Formula, Symmetry, System, Method, Remark, Result, lab value
Al5Sr4Si, "Amm2, No. 38", -, DFT-r2SCAN, -, E_f -0.32 eV atom⁻¹, -
MoNa2F5, "C2/c, No. 15", -, r²SCAN+U, -, conduction-band density-of-states effective mass 2.8 m0; conduction band effective density of states N_c at 300 K 1.2e+20 per cm³; energy difference from the first conduction band to the next with the same spin 0.52 eV; energy distance to the bottom of the conduction band of opposite spin 0.41 eV; m_h 18 m0; density-of-states mass m_d* for holes 11 m0, -
BiIn28Ga3O48, P-1, -, DFT-r2SCAN, -, shear modulus 65 GPa; tensile modulus 173 GPa, -
Tl4As2S5, "Cm, No. 8", -, r²SCAN+rVV10, -, mean atomic volume 26.9 Å^3/atom, -
BiSc5Sb4, "Immm, No. 71", -, r²SCAN+rVV10, "metallic, and in good metals electrons carry most of the heat", ratio of bulk to shear moduli (K/G) 1.74; longitudinal sound velocity 4.57 km/s; transverse sound velocity 2.61 km/s; mean sound velocity v_m 2.90 km/s; T_D 293 K; minimum lattice thermal conductivity κ_min 0.63 W/m-K, -
Mg4Te3S, "Pmm2, No. 25", -, r²SCAN and r²SCAN+rVV10, -, high-frequency dielectric constant ε_∞ 4.78; ionic contribution to the dielectric constant 2.44; refractive index n 2.19; optical birefringence 0.003; R (below E_g) 0.139; electronic polarizability α_e 32.2 Å³ per formula unit, -
Zr2Hf2S5Se3, "Pm, No. 6", -, HSE06+D3, -, average Zr-site bond length (6 nearest neighbors) 2.606 Å, -
Cu8CaSb4, "I4/m, No. 87", -, DFT-r2SCAN, -, small-sphere absorption in water over the 400–700 nm range 13 μm²/μm³; small-sphere absorption in water over the 700–1350 nm range 7.4 μm²/μm³, -
Ga2Ir2Gd, "P4/nmm, No. 129", -, DFT-r2SCAN, -, calculated density 12.50 g/cm^3; E_hull (compound itself excluded from the hull) 1 meV per atom; atomization energy per atom 5.56 eV atom⁻¹; N(E_F) 0.42 per eV per atom, -
WZrCu6S8, "F-43m, No. 216", -, DFT-r2SCAN, -, vibrational frequency with the highest IR intensity 415 cm⁻¹; IR intensity of the most intense mode 740 km/mol; sum of infrared (IR) band intensities 1024 km/mol; highest polar longitudinal optical phonon frequency 431 cm⁻¹, -
Zr2HfBa3O9, "P-3m1, No. 164", -, DFT-HSE06, -, calculated VBM–CBM gap 4.83 eV, -
C10H8N2S2, "P2_1/c, No. 14", -, r²SCAN+rVV10, -, N-site V_zz -7.53 ×10²¹ V/m²; EFG asymmetry parameter η at the N site 0.04; unsigned quadrupole coupling constant (QCC) of N 3.72 MHz; highest NQR transition frequency for N 2.83 MHz; S-site V_zz 16.4 ×10²¹ V/m²; EFG asymmetry parameter η at the S site 0.81, -
melt-quenched amorphous Sn0.64Zr0.3Zn0.06O1.94, -, -, r²SCAN+rVV10, a learned potential made the glass, harmonic phonon specific heat at 500 K 0.473 J/g·K; harmonic phonon specific heat at 600 K 0.489 J/g·K, -
Ti2GeN, "R-3m, No. 166", -, PET-OMAD-S (machine-learned potential), -, lowest ω_opt(Γ) (< 0 if imaginary) 98.01 cm⁻¹, -
Pt4SnGe, C2/c, -, DFT-r2SCAN, -, bare intraband plasma frequency ħω_p 5.32 eV; lowest bare plasma energy over all polarisations 4.72 eV; lowest plasmon energy 17.31 eV; −ε′/ε″ (633 nm) 0.20; percentage of solar radiation absorbed by an opaque slab 37 %; T_lum (film thickness 10 nm) 22 %, -
orthorhombic Ta3N5, -, -, optB88-vdW, -, a 3.895 Å; b-axis lattice constant 10.310 Å; cell length c 10.336 Å, "a = 3.893, b = 10.264, c = 10.264 Å (diffraction, on the paper's own axes)"
In2YCsI4Br2, "P1, No. 1", -, DFT (LDA), -, E_f -1.47 eV atom⁻¹, -
Re4PrSi2, "Cmmm, No. 65", -, DFT-r2SCAN, -, interband ε_2 at 0.5 eV 24; interband ε_2 at 0.75 eV 32; interband ε_2 at 1 eV 22; interband ε_2 at 1.25 eV 14; interband ε_2 at 1.5 eV 16; interband ε_2 at 2 eV 12, -
Ruddlesden-Popper Ba2ZrO4, I4/mmm, +2% uniaxial strain along [001], DFT-PBEsol, -, E_onset (α = 10 μm⁻¹) 4.142 eV; reflectance R at λ = 589 nm 14.98 %; real refractive index (589 nm) 2.263; Im(ñ) at 589 nm 0.000; real refractive index (193 nm) 2.158; Im(ñ) at 193 nm 1.104, -
La5Gd3O12, P1, "(010) surface, ending in GdO2 over La2O, from the bulk band edges", DFT-r2SCAN, -, surface electron affinity (EA) 0.40 eV, -
PuCuCaS3, "Cmcm, No. 63", -, DFT-r2SCAN, -, mean atomic volume 21.5 Å^3/atom, -
Y2ZrAl, Imm2, -, DFT-r2SCAN, -, E_f -0.16 eV atom⁻¹, -
Gd2(C2O4)(HPO3)2·4H2O, "P-1, No. 2", -, DFT-r2SCAN, -, "dE_g/dP 11.7 meV/GPa; calculated dE_g/d ln V -0.44 eV; calculated direct band gap deformation potential ∂E_g,dir/∂ln V 0.20 eV; volume scaling exponent of the magnetic moment 0.00; bulk modulus of elasticity 37.6 GPa", -
"melt-quenched amorphous Si–B–N–H (16 at.% Si, 36 at.% B, 27 at.% N and 21 at.% H, 2.786 g/cc)", -, -, r²SCAN+rVV10, a learned potential made the glass, tensile modulus 298.190 GPa; mean coordination number ⟨r⟩ 4.215; average nearest-neighbor bond length 1.723 Å; formation energy per atom (E_form) -0.331 eV atom⁻¹; hydrostatic stress (compression positive) 13.340 GPa, -